Calculated properties

* RhTlF6 (space group R-3, No. 148): PET-MAD-S 1.6+D3(BJ) (machine-learned potential) V/N 13.2 Å3/atom
* GaAlY (space group P-6m2, No. 187): DFT-LDA (remark: doubtful: it relaxed to a cell whose proportions differ from the given one's by over 8%) V/N 19.3 Å3/atom
* In4Ca2SO7 (space group R3m, No. 160): SevenNet-0+D3(BJ) (machine-learned potential) V/N 15.2 Å3/atom
* Al3InAsSb3 (space group Cm, No. 8): PET-OMAD-S (machine-learned potential) V/N 28.6 Å3/atom
* MoPdPt (space group Pnma): r2SCAN meta-GGA V/N 15.0 Å3/atom
* Mg3Al4Ge2 (space group P-62m): r2SCAN meta-GGA V/N 18.5 Å3/atom
* distorted inverse spinel lithium copper vanadate: r²SCAN+U V/N 10.2 Å3/atom; vs expt.: volume 10.29 Å³/atom (diffraction)
* Cu3Au-type Pt3Mn: HSE06 hybrid DFT V/N 15.0 Å3/atom; vs expt.: volume 14.83 Å³/atom (diffraction)